Computed values

Task: estimate the PBEsol result for a CoAu5In4(010) slab in Cm (film 6.6 angstroms in thickness) (remark: doubtful).
Answer: magnetic moment per atom 0.06 μB per atom

Task: estimate the GW (G₀W₀@r²SCAN) result for ordered Ga0.4Al0.6P in C2.
Answer: calculated minimum vertical band gap 2.796 eV

Q: What does PBEsol give for Cd5MgS4Se2 in P-3m1 (remark: doubtful)?
A: The density of states N(E) averaged over approximately E_F ± 0.4 eV is 0.119 states/eV per atom.

Task: estimate the vdW-DF-C09 result for InTe in Fmm2.
Answer: formation enthalpy -0.27 eV/atom
Experimentally, InTe (I4/mcm) has a formation enthalpy of -71.2 kJ/mol (298.15 K, direct synthesis in a calorimetric bomb).

Q: What does r²SCAN+U give for Zn2Cr2O7 in C2/c?
A: The magnetisation μ_0M is 0.17 T and the spin polarisation at the Fermi level is 100 %.

Q: What does r2SCAN give for MgNbRuGa in F-43m?
A: The electron density-of-states effective mass is 0.82 m0, the N_C (300 K) is 1.9e+19 cm^-3, the energy distance from the lowest conduction band to the next is 0.55 eV, the hole effective mass m_h* is 0.61 m0, the m_dh* is 2.5 m0 and the hole effective density of states (Nv) at room temperature is 1e+20 cm^-3.

Q: What does r²SCAN with HSE06 band edges give for a lanthanum vacancy in LaYZn2As2O2 in P4mm (remark: further charges may be stable)?
A: The ε(+/3−) − E_v is 0.19 eV and the E_c − ε(+/3−) is 1.38 eV.

Q: What does r2SCAN give for PdAu3 in Pmmn?
A: The orbital-resolved DOS at E_F for Pd 4d (eV⁻¹ per Pd atom) is 0.30 and the orbital-resolved DOS at E_F for Au 5d (eV⁻¹ per Au atom) is 0.088.

Q: What does r2SCAN give for InGeRuO6 in P312?
A: The magnetic moment per atom is 0.00 μB per atom.

Q: What does PBEsol give for SnCd2HgS4 in I-42m?
A: The strong optical absorption onset E_onset at 10 μm⁻¹ is 1.453 eV, the optical reflectivity at a wavelength of 589 nm is 20.71 %, the n(589 nm) is 2.603, the optical constant k at λ = 589 nm is 0.388, the n(193 nm) is 1.755 and the optical constant k at λ = 193 nm is 1.905.

Q: What does r2SCAN give for Cu2CdGeSe3S in Cm?
A: The high-frequency dielectric constant ε_∞ (r2SCAN) is 10.83.

Task: estimate the r2SCAN result for BaGaB4O8(OH)·H2O in C2/c.
Answer: CBM effective mass 0.57 m0

Task: estimate the r²SCAN+rVV10 result for Sn4BiSb2 in R-3m.
Answer: 450 nm reflectance 88 %, 550 nm reflectance 88 %, 633 nm reflectance 87 % and 650 nm reflectance 87 %

Task: estimate the r2SCAN result for Lu3Tl in P63/mmc.
Answer: shear modulus G 33 GPa and E 84 GPa

Task: estimate the HSE06 + spin-orbit coupling result for mobile holes (h⁺) in BaMg2Sn2 in P4/nmm.
Answer: thermopower at room temperature for a doping level of 1e+21 cm⁻³ -21 μV/K

Q: What does r2SCAN give for Ac6CmO12 in R-3?
A: The formation enthalpy is -3.35 eV/atom.

Q: What does r²SCAN+rVV10 give for C16H12Cl2CoN8 in P-1?
A: The valence band edge splitting ΔE_v between spin channels is 0.47 eV and the absolute difference between majority- and minority-spin CBM energies is 0.97 eV.

Q: What does r²SCAN+rVV10 with HSE06 band edges give for a zirconium dopant on a germanium site in rhombohedral GeTe (remark: further charges may be stable)?
A: The no-phonon line energy for hole trapping by the defect in charge state +1 is 0.53 eV, the reorganization energy for hole capture by the q = +1 defect is 0.10 eV, the average phonon energy for hole capture in charge state +1 is 13 meV, the lower bound on the Huang–Rhys factor S for hole capture in charge state +1 is 7.5, the crossing-point barrier for nonradiative multiphonon hole capture by the center in charge state +1 is 0.48 eV and the PL peak position for radiative hole capture by the +1 charge state is 0.43 eV.

Q: What does r2SCAN give for Sc2HfZn2 in Cmcm?
A: The mean atomic volume is 19.1 Å³/atom.

Q: What does r²SCAN+U+rVV10 give for CoSiC4O4F3 in Cmce?
A: The number of electrons in occupied 2p states per O atom is 4.3, the occupied O 2p band centre relative to the VBM is -5.70 eV, the number of electrons in occupied 2p states per F atom is 5.6 and the occupied F 2p band centre relative to the VBM is -4.93 eV.

Task: estimate the r2SCAN result for Ba2AuGa3Al4 in P-4m2.
Answer: orbital-resolved DOS at E_F for Ba 5d (eV⁻¹ per Ba atom) 0.44, orbital-resolved DOS at E_F for Au 5d (eV⁻¹ per Au atom) 0.12, orbital-resolved DOS at E_F for Ga 4s (eV⁻¹ per Ga atom) 0.032, orbital-resolved DOS at E_F for Ga 4p (eV⁻¹ per Ga atom) 0.32 and orbital-resolved DOS at E_F for Al 3p (eV⁻¹ per Al atom) 0.32

Task: estimate the r2SCAN result for Mn5Ir in Cmmm (remark: the magnetic order is undecided).
Answer: magnetic moment per atom 0.50 μB per atom

Task: estimate the r²SCAN + spin-orbit coupling result for ordered Hg0.5Zn0.5S in Cm (remark: The undoped crystal's own electrons and holes change the coefficient by 10 μV/K or more up to 10¹⁸ per cm³ at 900 K, and the second set's often at heavier doping and lower temperature too. Those values hang on the gap, and on giving electrons and holes the same relaxation time. r2SCAN usually makes a gap too narrow. HSE06 gives these bands a gap of 1.52 eV).
Answer: Seebeck coefficient along the maximum-conductivity direction at zero doping and T = 600 K -372 μV/K, Seebeck coefficient along the maximum-conductivity direction at zero doping and T = 900 K -267 μV/K, Seebeck coeff. (intrinsic, 2nd most conductive direction, 600 K) -602 μV/K, Seebeck coeff. (intrinsic, 2nd most conductive direction, 900 K) -392 μV/K, intrinsic thermopower along the third most conductive direction at 600 K -626 μV/K and intrinsic thermopower along the third most conductive direction at 900 K -397 μV/K

Task: estimate the PET-MAD-S 1.6 (machine-learned potential) result for CdGe3C2 in P3m1 (under 5 GPa pressure).
Answer: mean atomic volume 16.0 Å³/atom